Simulation summary

Crystal & Space group & Theory & Remark & Result & observed \\
\hline
Hg$_{7}$Te$_{16}$Tl$_{16}$W & P1 & r2SCAN & - & largest atomic magnetic moment 1.17 μ_B; saturation magnetisation μ_0M_s 0.00 T; magnetic energy difference ΔE = E$_{other}$ − E$_{FM}$ (lowest-energy other order) -2 meV per magnetic atom & - \\
Al$_{3}$GaMn & Imma & r2SCAN & - & largest atomic magnetic moment 2.29 μ_B; saturation magnetisation μ_0M_s 0.00 T; magnitude of the spin polarisation of the Fermi-level density of states 0.00 %; magnetic energy difference ΔE = E$_{other}$ − E$_{FM}$ (lowest-energy other order) -52 meV per magnetic atom & - \\
O$_{8}$V$_{3}$Zn & Iba2 & r2SCAN+U & the magnetic order is undecided & largest atomic magnetic moment 0.70 μ_B; saturation magnetisation μ_0M_s 0.08 T; magnetic energy difference ΔE = E$_{other}$ − E$_{FM}$ (lowest-energy other order) 0.0 meV per magnetic atom & - \\
O$_{48}$PtTe$_{15}$ & R-3 & r2SCANh & the magnetic order is undecided & largest atomic magnetic moment 0.51 μ_B; saturation magnetisation μ_0M_s 0.03 T & - \\
CoLaOP & P4/nmm & r2SCAN & the magnetic order is undecided & largest atomic magnetic moment 0.63 μ_B; saturation magnetisation μ_0M_s 0.10 T; magnitude of the spin polarisation of the Fermi-level density of states 35 %; magnetic energy difference ΔE = E$_{other}$ − E$_{FM}$ (lowest-energy other order) 0.0 meV per magnetic atom & ordered moment 0.295 μB (powder, for Co, dc magnetisation in the ferromagnetic phase), saturation moment per atom 0.07375 μB (layered RMXO-type oxide, powder, dc magnetization) \\
FeGa$_{2}$N$_{3}$ & Pmn2$_{1}$ & r2SCAN & - & largest atomic magnetic moment 3.36 μ_B; saturation magnetisation μ_0M_s 0.00 T & - \\
Mn$_{2}$O$_{12}$P$_{3}$ & R-3 & r2SCAN+U & the magnetic order is undecided & largest atomic magnetic moment 2.63 μ_B; saturation magnetisation μ_0M_s 0.06 T; magnitude of the spin polarisation of the Fermi-level density of states 99 % & - \\
Mn2GeO6 & P42/mnm & r2SCAN+U & - & largest atomic magnetic moment 2.54 μ_B; saturation magnetisation μ_0M_s 0.00 T; magnetic energy difference ΔE = E$_{other}$ − E$_{FM}$ (lowest-energy other order) -18 meV per magnetic atom & - \\
Cu$_{2}$FeHf & Fm-3m & r2SCAN & - & largest atomic magnetic moment 2.91 μ_B; saturation magnetisation μ_0M_s 0.51 T; magnitude of the spin polarisation of the Fermi-level density of states 13 %; magnetic energy difference ΔE = E$_{other}$ − E$_{FM}$ (lowest-energy other order) 35 meV per magnetic atom & - \\
Fe$_{3}$Si$_{2}$Zr & C2/m & r2SCAN & - & largest atomic magnetic moment 2.57 μ_B; saturation magnetisation μ_0M_s 0.00 T; magnitude of the spin polarisation of the Fermi-level density of states 0.00 %; magnetic energy difference ΔE = E$_{other}$ − E$_{FM}$ (lowest-energy other order) -47 meV per magnetic atom & - \\
Ba$_{2}$O$_{5}$Rh & Pnma & r2SCAN & - & largest atomic magnetic moment 1.14 μ_B; saturation magnetisation μ_0M_s 0.00 T; magnetic energy difference ΔE = E$_{other}$ − E$_{FM}$ (lowest-energy other order) -17 meV per magnetic atom & - \\
CuO & P42/mmc & r2SCAN & - & largest atomic magnetic moment 0.58 μ_B; saturation magnetisation μ_0M_s 0.00 T; magnetic energy difference ΔE = E$_{other}$ − E$_{FM}$ (lowest-energy other order) -39 meV per magnetic atom & CuO (C2/c): ordered moment 0.65 μB (for Cu) \\